Calculated properties

In experiments on Li2SnTeO6 (Pnn2), the volume is 10.89 Å³/atom (diffraction).
Task: estimate the r2SCAN meta-GGA result for Li2SnTeO6 (Pnn2).
Answer: V/N 11 Å3/atom

Q: What does r2SCAN meta-GGA give for Cu$_2$SnSe$_2$S (Cc)?
A: The V/N is 22 Å3/atom.

Q: What does r2SCAN meta-GGA give for CaGe$_6$N$_8$ (Imm2)?
A: The V/N is 14 Å3/atom.

Task: estimate the r2SCAN+rVV10 result for BAsO$_3$ (R3).
Answer: V/N 13 Å3/atom

Q: What does r2SCAN meta-GGA give for the Sr-Ca-Rh-In compound SrCa$_2$RhIn (P4/mmm)?
A: The V/N is 31 Å3/atom.

Task: estimate the GGA-PBEsol result for the Mg-Lu-Zn compound Mg$_2$LuZn$_4$ (I4/mmm).
Answer: V/N 17 Å3/atom

Task: estimate the r2SCAN meta-GGA result for Cu$_2$ZnSiSe$_2$S$_2$ (C2).
Answer: V/N 19 Å3/atom

Q: What does PET-OMAD-S (machine-learned potential) give for the Al-Pt-Pd compound AlPtPd$_2$ (C2/m)?
A: The V/N is 14 Å3/atom.

Q: What does r2SCAN meta-GGA give for zinc titanium nitride (P3m1)?
A: The V/N is 11 Å3/atom.

Task: estimate the r2SCAN meta-GGA result for the Sr-Ag-In compound Sr$_6$AgIn$_3$ (P2$_1$/m).
Answer: V/N 35 Å3/atom

Q: What does DFT-LDA give for the Sc-Rh-Ag compound Sc$_3$Rh$_2$Ag$_3$ (P$\bar{6}$2m)?
A: The V/N is 17 Å3/atom.

Q: What does SevenNet-0 (machine-learned potential) give for Pd3Te2Se2 (Cm)?
A: The V/N is 22 Å3/atom.